First-principles data

MACE-MPA-0 (machine-learned potential) run on InGaAl2Sb4 (space group P222) finished: V/N = 25.0 A^3/atom
PET-OMAD-S (machine-learned potential) run on LuYIn6 (space group P4/mmm) finished: V/N = 23.5 A^3/atom
PET-OMat-S (machine-learned potential) run on TaWRh4Ni2 (space group Amm2), 1 + 1 superlattice finished: V/N = 13.8 A^3/atom
r2SCAN meta-GGA run on Ba3CaPt2O9 (space group P-3m1) finished: V/N = 14.2 A^3/atom
DFT-LDA run on AgSc3As2Se2 (space group P-4m2) finished: V/N = 26.3 A^3/atom
r2SCAN+SOC run on RhNi2Cu2Al5 (space group P4mm) finished: V/N = 12.5 A^3/atom
r2SCAN meta-GGA run on Ni3InAl2 (space group P4/mmm) finished: V/N = 12.9 A^3/atom
optB88-vdW run on HfMo3 (space group P4/mmm) finished: V/N = 16.9 A^3/atom
r2SCAN meta-GGA run on Al2TaO4N (space group Pnma) finished: V/N = 10.7 A^3/atom
r2SCAN meta-GGA run on dolomite calcium magnesium carbonate finished: V/N = 10.6 A^3/atom [experimental value: volume = 10.67 Å³/atom (297 K, diffraction)]
rev-vdW-DF2 run on Sb2Te3 (antimony(III) telluride) (space group P-3m1), +3% uniaxial strain along [1-100] finished: V/N = 33.9 A^3/atom [experimental value: unstrained Sb2Te3 (R-3m): volume = 31.97 Å³/atom (302 K, diffraction)]
MACE-MPA-0+D3(BJ) (machine-learned potential) run on AgInSnTe4 (space group I-4) finished: V/N = 33.4 A^3/atom
r2SCAN meta-GGA run on ScMnP (space group Pnma) finished: V/N = 15.3 A^3/atom
GGA-PBEsol run on TaRu2Cu (space group Fm-3m) finished: V/N = 14.0 A^3/atom
r2SCAN meta-GGA run on LiTi6Nb12C15S6 (space group P-31m) finished: V/N = 12.7 A^3/atom
r2SCAN meta-GGA run on Zr6CoPd (space group I4/mmm) finished: V/N = 20.4 A^3/atom